Computed values

Task: estimate the hybrid DFT (HSE06) result for Ag1 As1 Ba1 Te3 in P21/m, no. 11.
Answer: theoretical Eg (direct) 0.89 eV, bandgap calculated with spin–orbit coupling (SOC) 0.52 eV and theoretical lowest direct bandgap including spin-orbit interaction 0.81 eV

Task: estimate the DFT (r2SCAN) result for Na1 Nb1 S6 in Cc, no. 9.
Answer: rms vibrational amplitude of sodium along a single axis at T = 0 K 0.086 Å, rms vibrational amplitude of niobium along a single axis at T = 0 K 0.038 Å and rms vibrational amplitude of sulfur along a single axis at T = 0 K 0.056 Å

Task: estimate the HSEsol result for Yb2Ti2O7 in Fd-3m.
Answer: bulk modulus B0 222 GPa
Measurements on it find a bulk modulus of 219 GPa (high-pressure X-ray diffraction).

Q: What does vdW-DF2 give for As7 Ga6 In1 in R3m, no. 160 (remark: doubtful: it includes the strain energy of another functional's geometry)?
A: The formation enthalpy is -0.2 eV atom⁻¹.

Q: What does r²SCAN+rVV10 with HSE06 band edges give for the La2SiO5(10-1)/ZnP2(001) heterojunction?
A: The VBM of La2SiO5 relative to ZnP2 is -2.53 eV and the CBM of La2SiO5 relative to ZnP2 is 1.59 eV.

Q: What does hybrid DFT (HSE06) give for BiAl2SbO8 in Cmmm?
A: The theoretical Eg (direct) is 2.18 eV, the bandgap calculated with spin–orbit coupling (SOC) is 2.23 eV and the theoretical lowest direct bandgap including spin-orbit interaction is 2.23 eV.

Task: estimate the DFT (r2SCAN) result for Hf4V3Mn5 in Amm2.
Answer: D(EF) with spin-orbit interaction 0.56 per eV per atom and atomization energy per atom with SOC 4.69 eV atom⁻¹

Task: estimate the DFT (r2SCAN) result for Mg1 Y5 Zn6 in Immm, no. 71.
Answer: C11 115 GPa, C12 41.7 GPa, C13 29.0 GPa, C22 102 GPa, C23 44.9 GPa and C33 111 GPa

Q: What does DFT (r2SCAN) give for Ni1 Pt1 in R-3m, no. 166 (biaxial ε∥ = +1%, (11-20) plane)?
A: The cell parameter along the c axis is 12.84 Å, the ρ is 15.55 g cm⁻³, the average nearest-neighbor distance is 2.645 Å, the shortest Ni–neighbor distance in the first coordination shell is 2.645 Å, the longest Ni–neighbour distance in the first coordination sphere is 2.715 Å and the out-of-plane strain normal to (11-20) is -0.698 %.

Task: estimate the DFT (r2SCAN) result for B6 Mo5 in Cmmm, no. 65.
Answer: elongation of the crystal's equilibrium form 1.07, Wulff shape flatness 1.09, area-weighted mean surface energy from the Wulff construction 2.362 J/m², formation energy ΔEf for a 5 nm crystallite -0.270 eV atom⁻¹ and Wulff crystal sphericity 0.90

Q: What does DFT (r2SCAN) give for Ba1 O6 Sn1 Ti2 in P4/mmm, no. 123?
A: The mean atomic volume is 12 Å³/atom.

Task: estimate the hybrid DFT (HSE06) result for As2 Ba1 Cu2 O2 Sr3 in Pm, no. 6.
Answer: bulk modulus B0 57 GPa

Task: estimate the r²SCAN+rVV10 result for NpBr3 in Cmcm.
Answer: G 15.3 GPa, Young's modulus E 38.5 GPa, Poisson ratio (ν) 0.25, ρ 6.64 g cm⁻³, bulk modulus under hydrostatic loading 22.0 GPa and universal anisotropy index A^U 1.7
In the lab, it shows a density of 6.62 g/cm³ (β, PuBr3 type).

Task: estimate the DFT (r2SCAN) result for La2 N4 Sn1 Sr1 in Cmcm, no. 63.
Answer: average electron effective mass 0.33 mₑ

Q: What does DFT (r2SCAN) give for CrRu3 in P63/mmc?
A: The Js is 0.17 T and the spin polarization at the Fermi level is 3 %.

Q: What does WC give for As1 Li1 Na1 Rb1 in R3m, no. 160 (remark: doubtful: it includes the strain energy of another functional's geometry)?
A: The formation enthalpy is -0.5 eV atom⁻¹.

Task: estimate the DFT (r2SCAN) result for the (C_O + Ca_Zr) complex in m-ZrO2 (remark: the host may rearrange around C_O–Ca_Zr(+2)).
Answer: E(2+/4+) - E_VBM 1.92 eV

Q: What does DFT (r2SCAN) give for TlAlS2 in I-42d?
A: The net magnetization is 0.0 μ_B/atom.

Task: estimate the DFT (r2SCAN) result for Cu1 Mg14 O16 Zn1 in P4/mmm, no. 123.
Answer: energy separation to the next valence band of the same spin 0.62 eV

Q: What does r²SCAN+rVV10 shifted to the HSE06 gap give for CsNpGe2Br8 in R-3?
A: The long-wavelength refractive index is 1.94, the high-frequency relative permittivity is 3.77, the refractive index n (λ = 589 nm) is 2.01, the optical birefringence (λ → ∞) is 0.074, the birefringence Δn at 589 nm is 0.100 and the Abbe number (νd) is 20.

Q: What does DFT (PBEsol) give for O8 S1 Se1 Te2 in Cm, no. 8?
A: The mean atomic volume is 15 Å³/atom.

Task: estimate the r²SCAN+rVV10 result for MnBiS2Cl in Pnma (remark: not the ground state).
Answer: theoretical largest eigenvalue gap in the neighborhood of the Fermi level 1.473 eV and theoretical occupied-unoccupied gap 1.473 eV

Task: estimate the r²SCAN+rVV10 result for amorphous Sb30Ge20In20Se30 (remark: a learned potential made the glass).
Answer: mass density 5.674 g cm⁻³, elastic modulus 35.9 GPa, average coordination number Z 3.41, bond length averaged over all bonds 2.724 Å and formation energy per atom -0.151 eV atom⁻¹

Q: What does DFT (r2SCAN) give for RaRu2O6 in P-31m?
A: The largest magnetic moment from the spin density integrated over an atomic sphere is 1.38 Bohr magnetons.

Task: estimate the r²SCAN+SOC result for CrTeBr in P3m1.
Answer: magnetic anisotropy constant K -2.92 MJ/m³, magnetocrystalline anisotropy (MCA) -1.5 meV per magnetic atom and spin magnetization μ₀M 0.44 T

Q: What does r²SCAN+rVV10 with HSE06 band edges give for Immm Na2PtO2(001) on P-3m1 SnS2(0001)?
A: The VBM of Na2PtO2 relative to SnS2 is 1.26 eV and the CBM of Na2PtO2 relative to SnS2 is 2.17 eV.

Task: estimate the LAK result for B1 In4 P4 Sb1 in R3m, no. 160 (at p = 3 GPa).
Answer: theoretical energy gap 0.0 eV

Q: What does MACE-MPA-0 (machine-learned potential) give for Cu2 Nb1 Zn3 in P4/mmm, no. 123 (remark: doubtful: it relaxed to a cell whose proportions differ from the given one's by over 8%)?
A: The lowest q = 0 optical phonon frequency ν_opt (minus sign if imaginary) is 95.46 cm-1.

Q: What does DFT (r2SCAN) give for Sc1 Zn1 Zr2 in P4mm, no. 99?
A: The mean atomic volume is 21 Å³/atom.

Task: estimate the DFT (r2SCAN) result for Ca2PtGeSi2 in Fmmm.
Answer: formation enthalpy -0.8 eV atom⁻¹

Q: What does DFT (r2SCAN) give for Ba2 N3 W1 in P-1, no. 2?
A: The electron DOS mass mde is 1.1 mₑ, the 300 K effective density of conduction-band states NC is 2.9e+19 cm⁻³, the energy offset of the second conduction band from the first is 0.53 eV, the hole effective mass is 8.8 mₑ, the density-of-states mass md* for holes is 13 mₑ and the effective valence band density of states (300 K) is 1.2e+21 cm⁻³.

Q: What does r²SCAN+rVV10 give for ordered CdSe0.2S0.8 in R3m, no. 160 (at T = 300 K)?
A: The lattice contribution to the thermal conductivity is 6.1 W/m-K, the isotopically pure lattice thermal conductivity is 6.3 W/m-K, the κ_lat (grain size 100 nm) is 3.4 W/m-K, the lattice thermal diffusivity is 4.1 mm²/s, the CV is 1.51 MJ/(m³ K) and the heat-capacity-weighted anharmonic linewidth (% of frequency) is 1.4.